Computed values

crystal	symmetry	system	theory	remark	result	experimental value
monoclinic La3MgC4	C2/m, No. 12	-	r2SCAN meta-GGA	-	density of states at the Fermi energy 0.50 per eV per atom	-
tetragonal Sc4MgAl3	P4/mmm, No. 123	-	r2SCAN meta-GGA	-	magnitude of e²qQ/h at the Mg site 1.14 MHz; highest nuclear quadrupole resonance frequency of magnesium 0.343 MHz	-
orthorhombic Ca2Pd2Cu	Fdd2, No. 43	-	r2SCAN meta-GGA	-	Pd 4d PDOS per atom integrated over occupied states 9.6; centroid of the occupied Pd 4d PDOS (EF = 0) -3.02 eV; Cu 3d PDOS per atom integrated over occupied states 9.8; centroid of the occupied Cu 3d PDOS (EF = 0) -2.63 eV	-
MnSe2O5	C2/c	-	HSE06 hybrid DFT	-	ion-clamped dielectric constant 3.47; refractive index n 1.86; birefringence 0.250; optical reflectivity at photon energies below Eg 0.091; electronic contribution to the polarizability 12.3 Å³ per formula unit	-
monoclinic Sc2Se2S	C2/m, No. 12	-	r2SCAN meta-GGA	-	Sc–S nearest-neighbor distance 2.47 Å; Sc–Se nearest-neighbor distance 2.63 Å	-
monoclinic La4RuCu	C2/c, No. 15	-	r2SCAN meta-GGA	-	Ru-site Vzz 12.5 ×10²¹ V/m²; η of the EFG at Ru 0.22; magnitude of e²qQ/h at the Ru site 139 MHz; highest nuclear quadrupole resonance frequency of ruthenium 41.2 MHz; Cu-site Vzz 1.38 ×10²¹ V/m²; η of the EFG at Cu 0.22	-
Sc4AuCu2Cd	R-3m	-	SevenNet-0 (machine-learned potential)	-	atomic volume 19.2 A^3/atom	-
monoclinic Rb2CaThS4	P2/m, No. 10	-	r²SCAN+rVV10	-	conduction-band effective mass 0.79 m₀	-
tetragonal Y4ScAs5	I4/m, No. 87	-	HSE06 hybrid DFT	-	calculated Eg 0.00 eV	-
TiO(SO4)·H2O	P212121	(101) surface, ending in half a plane of O over 2 O and O, from the bulk band edges	HSE06 hybrid DFT	-	surface electron affinity 4.83 eV	-
triclinic HfZr3O8	P1, No. 1	V(O), site 1a at 0.34 0.36 0.4, in the growth that favours it most	r²SCAN with HSE06 band edges	further charges may be stable	formation energy with the Fermi level at midgap -0.84 eV	-
Sr2BiV3O11	P-1	-	r2SCAN meta-GGA	-	conduction-band effective mass along b 1.7 m₀; effective electron mass at 13° to the ab-plane normal 36 m₀	-
orthorhombic GaAl3N4	Cmcm, No. 63	-	r2SCAN meta-GGA	-	ε_elec from r2SCAN 4.33	-
IrIn6	P4/mmm	-	r2SCAN meta-GGA	-	hyperbolic spectral bandwidth Δ(ħω) 0.00 eV; interband ε2 averaged over 800–2500 nm 71	-
orthorhombic TlCuPu2S4	Cmcm, No. 63	-	r²SCAN shifted to the HSE06 gap	-	calculated excess of the optical onset over the energy gap 0.01 eV; photon energy at which the direct absorption coefficient reaches 10 μm⁻¹ 1.70 eV; α_dir(589 nm) 6.2 per μm; limiting efficiency of a 0.5-micrometre-thick solar cell based on the direct absorption spectrum 30.7 %	-
rhombohedral Cs2Zr(BO3)2	R-3m, No. 166	-	r2SCAN meta-GGA	-	incompressibility 46 GPa	-
Ba3Mo2O2(PO4)4	P-1	(010) surface, ending in O over O and Ba2O2, from the bulk band edges	r²SCAN+U	-	surface electron affinity 3.21 eV	-
tetragonal Mg5ZnO6	P4/mmm, No. 123	-	r2SCAN meta-GGA	-	atomic volume 9.3 A^3/atom	-
tetragonal PtInSi	P4/nmm, No. 129	+1.5% uniaxial strain along [110]	vdW-DF2	-	electronic density of states near the Fermi level (within about 0.2 eV) 0.339 states/eV per atom	-
LiCa2IBr2ClF	P21/m	(100) surface	r²SCAN+rVV10	-	VBM depth below vacuum 6.73 eV	-
monoclinic Ti3O3N2	Cm, No. 8	H(i)	DD-RSH-CAM	-	(+1/0) defect level above the top of the valence band 2.77 eV	-
YbVO3	Pnma	-	r2SCAN meta-GGA	-	maximum local magnetic moment 1.24 μ_B; net magnetization 0.21 T	ordered moment 1.37 μB (for V, 1.5 K, neutron powder diffraction)
monoclinic TiO	Pm, No. 6	-	r²SCAN+U	-	calculated Eg 0.00 eV	-
DyPSe3S	P-1	F on S's site	r²SCAN+rVV10 with HSE06 band edges	-	unpaired electron number in the q = +1 state 0.00; unpaired electron number in the q = 0 state 1; unpaired electron number in the q = -1 state 0.00	-